formula; space group; case; method; remark; result; experimental value
hexagonal zirconium monoxide; P6̄2m, no. 189; at a temperature of 600 K; DFT-r2SCAN; -; "3rd-order/2nd-order force ratio in percent for thermal displacements with classical statistics 18; 4ph percentage of the scattering rate of heat-carrying modes 5; percentage of κ_lat carried by phonon coherences 1"; -
crystalline Mo₃VC₄/a-ZrO₂ stack; -; -; DFT-r2SCAN; a learned potential made the glass; "metal work function after separation from the dielectric 4.171 eV; unrelaxed work of separation 1.287 J m-2"; -
TiSc₂O₅; Cmcm, no. 63; -; rigid-ion Morse (force field); -; lowest optical phonon frequency at Γ (imaginary shown as negative) 105.8 cm-1; -
K₄IBr₃; Cmmm, no. 65; -; DFT-HSE06; -; "theoretical minimum direct energy gap 5.10 eV; theoretical Eg^SOC 4.86 eV; theoretical smallest direct gap including spin–orbit coupling (SOC) 4.86 eV"; -
Ga₂MgTe₄; Pc, no. 7; -; DFT-HSE06; -; "theoretical minimum direct energy gap 2.33 eV; theoretical Eg^SOC 1.85 eV"; -
VCr₃MgSe₈; R3m, no. 160; -; PET-OMat-S (machine-learned potential); -; lowest optical phonon frequency at Γ (imaginary shown as negative) 75.96 cm-1; -
Ti₂Y₂LiO₅S₂; Immm, no. 71; -; DFT-r2SCAN; -; "NN Ti–O separation 1.89 Å; NN Li–O separation 1.96 Å; NN Y–O separation 2.40 Å; NN Ti–S separation 2.65 Å"; -
Zn₂Sr₂O₂TeSe; P3m1, no. 156; -; r2SCAN + spin-orbit coupling; -; "intrinsic a-axis thermopower at 600 K -177 uV/K; intrinsic a-axis thermopower at 900 K -170 uV/K; intrinsic Seebeck coefficient along the c axis at 600 K -1142 uV/K; intrinsic Seebeck coefficient along the c axis at 900 K -794 uV/K"; -
Pt₂MoW; Pmm2, no. 25; -; DFT-r2SCAN; -; electron-phonon resistivity at 300 K 17.9 uOhm cm; -
Zr₃ScSb₂; I4mm, no. 107; -; DFT-r2SCAN; -; "N_3d(EF) of Sc in states/(eV·Sc atom) 0.77; N_4d(EF) of Zr in states/(eV·Zr atom) 1.22; N_5s(EF) of Sb in states/(eV·Sb atom) 0.012; N_5p(EF) of Sb in states/(eV·Sb atom) 0.10"; -
Ru₄Ti₅Hf; P4/mmm, no. 123; -; DFT-r2SCAN; -; density of states at the Fermi level 0.45 per eV per atom; -
C₁₅H₁₀Br₂ClHgN₃O; P1̄, no. 2; -; r2SCAN+rVV10; -; NN Hg–Br separation 2.46 Å; -
Pmc21 ScAlN2(010) [wurtzite (10-10)] on I41/a BaAu2O4(100); -; -; r2SCAN+rVV10 with HSE06 band edges; -; "ΔEv (film relative to the substrate) 0.93 eV; ΔEc (film relative to the substrate) 2.13 eV"; -
Ni₂Zr₂Si; Immm, no. 71; -; DFT-r2SCAN; -; "density of states within about 0.2 eV of the Fermi energy 0.774 states/eV per atom; intraband plasma frequency ωp (isotropic average) 3.992 eV; ρ0λ averaged over transport directions 11.64 10⁻¹⁶ Ω m²"; -
Mo₂HfSi₂C₅; P3m1, no. 156; -; DFT-HSE06; doubtful: the k-mesh, or the interpolation on it, may be too coarse; density of states within about 0.2 eV of the Fermi energy 0.295 states/eV per atom; -
I4/mmm BaO2(110) on Pc Ag2ZnSiO4(010); -; -; r2SCAN+rVV10 with HSE06 band edges; -; "ΔEv (film relative to the substrate) 0.58 eV; ΔEc (film relative to the substrate) 2.26 eV"; -
V₅B₂S; I4/mcm, no. 140; -; DFT-r2SCAN; -; bulk modulus B 251 GPa; -
Ga₂ZnSe₂S₂; C2, no. 5; hole-type charge carriers; r2SCAN + spin-orbit coupling; -; "peak relaxation-time-normalized power factor at room temperature 16 ×10¹⁰ W/(m K² s); peak relaxation-time-normalized power factor at 600 K 44 ×10¹⁰ W/(m K² s); peak relaxation-time-normalized power factor at 900 K 66 ×10¹⁰ W/(m K² s)"; -
Pm-3m YZn(110) on C2/c GdNbO4(010); -; -; r2SCAN+rVV10; this method failed a lab check: work of separation; work of interfacial separation 1.48 J m-2; -
sarcopside-type cobalt(II) phosphate; P2₁/c, no. 14; -; r2SCAN+U; -; atomic volume 11.2 A^3/atom; volume = 11.17 Å³/atom (diffraction)
amorphous Al88Si12 oxynitride with 16% N; -; -; r2SCAN+rVV10; "a learned potential made the glass; this method failed its lab check; its conductivities tend to be low"; 600 K thermal conductivity by the Allen-Feldman (AF) method 1.76 W/m·K; -
InPt₄La; F4̄3m, no. 216; -; PBEsol + spin-orbit coupling; -; phonon energy at which the cumulative resistivity at 77 K reaches 50% of its total 5.4 meV; -
TaTlBr₆; C2/c, no. 15; -; DFT-HSE06; -; theoretical energy gap 2.53 eV; -
Pd₄La₃; Cmcm, no. 63; -; DFT-r2SCAN; -; density of states at the Fermi level 0.64 per eV per atom; -
Ga₂Cr; P4/mmm, no. 123; -; DFT-r2SCAN; -; "volume-normalized absorption cross section of a small nanosphere in water (400–700 nm) 8.0 μm²/μm³; volume-normalized absorption cross section of a small nanosphere in water (700–1350 nm) 5.2 μm²/μm³"; -
Zn₄Pt₂Pd; I4/mmm, no. 139; -; DFT-r2SCAN; -; "Pd 4d orbital occupancy per atom 9.6; Pd 4d-band center vs. EF (occupied states) -3.36 eV; Pt 5d orbital occupancy per atom 9.3; Pt 5d-band center vs. EF (occupied states) -3.80 eV; Zn 3d orbital occupancy per atom 10; Zn 3d-band center vs. EF (occupied states) -7.56 eV"; -
Cu₂Pb₂Cl₇; C2/m, no. 12; -; r2SCAN+rVV10; -; me* 1.50 m_0; -
VGa; Cmcm; -; DFT-PBEsol; -; "density ρ 7.303 g/cm^3; nearest-neighbor distance averaged over all atoms 2.506 Å; length of lattice vector a 2.696 Å; cell parameter along the b axis 9.939 Å; lattice parameter c 4.095 Å; mean bond length between the Ga site and its 2 nearest neighbours 2.513 Å"; -
ZnCa₂Ge; Fm3̄m, no. 225; -; r2SCAN0; -; atomic volume 24.1 A^3/atom; -
Zn₅Rh₆Mo; Cmmm, no. 65; -; DFT-r2SCAN; -; "plasma energy ħω_p 3.22 eV; Fermi-surface rms average of vF 3.98 ×10⁵ m/s; resistivity–mean free path product (ρλ) 20.9 ×10⁻¹⁶ Ω m²; lowest Drude plasma frequency 2.72 eV; maximum plasma frequency 3.64 eV; ρ0λ along the best axis 17.9 ×10⁻¹⁶ Ω m²"; -
Rh₆TiZr₅; C2/m, no. 12; -; DFT-r2SCAN; metallic, and in good metals electrons carry most of the heat; "K/G 2.99; vl 5.38 km s⁻¹; transverse wave speed cT 2.59 km s⁻¹; mean sound velocity vm 2.91 km s⁻¹; T_Debye 333 K; minimum lattice thermal conductivity 0.87 W/m·K"; -
CuLaO₂; P6₃/mmc, no. 194; +1% (0001) biaxial strain; PET-MAD-S 1.6 (machine-learned potential); -; atomic volume 18.1 A^3/atom; unstrained CuLaO2 (R-3m): volume = 18.10 Å³/atom (diffraction)